AlTa₄C₃ MAX phase was studied in WC, where its density of states within about 0.4 eV of the Fermi energy equals 0.318 states/eV per atom. a-B₀.₆₅Na₀.₃₅O₁.₁₅ was studied in r²SCAN+rVV10 (remark: a learned potential made the glass), where its mean Z*_B equals 2.06 e, its mean Z*_Na equals 1.08 e and its mean Z*_O equals -1.49 e. ReCs₂Br₂Cl₄ (I4/mmm, #139) was studied in r²SCAN+rVV10, where its electron density-of-states effective mass equals 5.7 m_0, its effective density of states for electrons at T = 300 K equals 3.4e+20 per cm³, its E(next same-spin CB) − E(lowest CB) equals 0.00 eV, its hole effective mass equals 4.8 m_0, its hole density-of-states effective mass equals 5.7 m_0 and its valence band effective density of states Nv at 300 K equals 3.4e+20 per cm³. the V₆Si₅(010)/NaCl(100) interface was studied in r²SCAN+rVV10, where its d_min (film–substrate) equals 2.54 angstrom and its dipole potential step across the interface equals 1.31 eV. Electron transport in Sn₄SeS₃ (Pm, #6) was studied in HSE06 + spin-orbit coupling, where its thermopower S with 1e+18 carriers/cm³ at 300 K equals -382 μV K⁻¹, its thermopower S with 1e+19 carriers/cm³ at 300 K equals -194 μV K⁻¹, its thermopower S with 1e+20 carriers/cm³ at 300 K equals -63 μV K⁻¹ and its thermopower S with 1e+21 carriers/cm³ at 300 K equals -42 μV K⁻¹. Within r2SCAN, WNbRbO₆ (Imma, #74) is found to have a number of electrons in occupied 4p states per Rb atom of 6.0, a band center ε_4p − E_VBM of occupied Rb states of -9.07 eV, a number of electrons in occupied 4d states per Nb atom of 2.5, a band center ε_4d − E_VBM of occupied Nb states of -3.35 eV, a number of electrons in occupied 5d states per W atom of 3.0 and a band center ε_5d − E_VBM of occupied W states of -4.17 eV. ErAs (Fm-3m) was studied in r2SCAN (remark: 4f moments left out), where its net magnetization equals 0.00 μB per atom. Within r²SCAN with HSE06 band edges, a H interstitial defect in AlIrFeTi (F4̄3m, #216) (optimal growth conditions for forming the defect) is found to have a defect formation energy with EF halfway between the VBM and CBM of 1.80 eV. Within r2SCAN, GaNiMg (Imma, #74) is found to have a bandwidth of hyperbolic dispersion of 0.00 eV and an interband ε2 averaged over 800–2500 nm of 38. BiTlO₂ (Pbcm, #57) was studied in Meep, on r²SCAN with the gap of HSE06, where its ER of the wire-grid polarizer (WGP) at 248 nm equals 39.8 dB and its transmittance of the wire-grid polariser at a wavelength of 248 nm equals 43 %. Within r2SCAN, InZn₃Ag₄Ca₂ (P4̄m2, #115) is found to have a (ρλ)_max (worst transport axis) of 30.3 ×10⁻¹⁶ Ω m². GaMn₃N (Pm3̄m, #221) was studied in r2SCAN, where its atomic volume equals 12.7 Å3/atom. Experiment gives it a volume of 11.85 Å³/atom (diffraction).